First-principles data

- WC2 (R-3m): r2SCAN lowest optical phonon at the zone centre (negative if imaginary) -215.5 cm⁻¹
- (01-12)-oriented IrRh3La2 surface (R-3m, rhombohedral), top layer half a plane of Rh, then La: r2SCAN surface energy 1.68 J/m²
- GaZnON (Pmc21, orthorhombic): r2SCAN shifted to the HSE06 gap calculated onset above band gap 0.21 eV, onset of direct absorption at 10 per μm 3.46 eV, direct absorption at 589 nm 1.5 per μm, efficiency of an ideal solar cell 0.5 μm thick by direct absorption 18.7 %
- Nb2Ba2O7 (C2/m, monoclinic), n-type carriers: r2SCAN with spin–orbit coupling Seebeck coefficient at 300 K (doping 1e+18 per cm³) -509 μV/K, Seebeck coefficient at 300 K (doping 1e+19 per cm³) -321 μV/K, Seebeck coefficient at 300 K (doping 1e+20 per cm³) -179 μV/K, Seebeck coefficient at 300 K (doping 1e+21 per cm³) -60 μV/K
- ZnRu2B (Cmcm, orthorhombic): r2SCAN wavelength (dip in reflectance) 720 nm, reflectance (dip in reflectance) 48 %
- ZrSeS (P3m1): r2SCAN+D4 lattice constant a 3.738 Å, lattice constant c 6.108 Å
- Ba2Mn2Sb2O (P63/mmc): r2SCAN+rVV10 nearest neighbours (Mn–O) 1.97 Å, nearest neighbours (Ba–O) 2.72 Å, nearest neighbours (Mn–Sb) 2.81 Å, nearest neighbours (Ba–Sb) 3.54 Å
- TlGeF5 (C2/c): r2SCAN mean Bader charge (Tl) 0.94 e, mean Bader charge (Ge) 2.80 e, mean Bader charge (F) -0.75 e
- ZnCu2GeSe2S2 (Fmm2, orthorhombic), n-type carriers: r2SCAN with spin–orbit coupling (remark: The undoped crystal's own electrons and holes change the coefficient by 10 μV/K or more up to 10¹⁸ per cm³ at 600 K and up to 10¹⁹ at 900 K, and the second set's often at heavier doping and lower temperature too. Those values hang on the gap, and on giving electrons and holes the same relaxation time. r2SCAN usually makes a gap too narrow. HSE06 gives these bands a gap of 1.13 eV) Seebeck coefficient at 900 K (doping 1e+18 per cm³) -167 μV/K, Seebeck coefficient at 900 K (doping 1e+19 per cm³) -257 μV/K, Seebeck coefficient at 900 K (doping 1e+20 per cm³) -170 μV/K, Seebeck coefficient at 900 K (doping 1e+21 per cm³) -75 μV/K
- Mn(N2H5)2(SO4)2 (P-1): r2SCAN+U+rVV10 shifted to the HSE06 gap refractive index at 589 nm (at 16° from c) 1.61, refractive index at 589 nm (at 30° from b) 1.62, refractive index at 589 nm (at 22° from a) 1.63
- CsMgCl3·6H2O (C2/c): r2SCAN distance to the next valence band 0.00 eV
- MgGa2O4 (P4122), Ga vacancy, site 4b at 0.5 0.24 0: r2SCAN with HSE06 band edges transition level above valence band (-2/-3) 3.24 eV, transition level below conduction band (-2/-3) 1.52 eV
- In2HgSrGe (I4mm, tetragonal): BEEF-vdW volume 29.0 Å³ per atom
- Ni3Cr3V (P21/m, monoclinic): r2SCAN formation energy -0.04 eV per atom
- RhBiO3 (R3c, rhombohedral): HSE06 calculated band gap 1.96 eV; vs observed: RhBiO3 (Pnma): band gap = 1.3 eV (powder, diffuse reflectance)
- BiNbLu2O8 (C2, monoclinic): r2SCAN lowest optical phonon at the zone centre (negative if imaginary) 78.43 cm⁻¹, mean electronic relative permittivity 5.173, long-wavelength refractive index (mean over directions) 2.274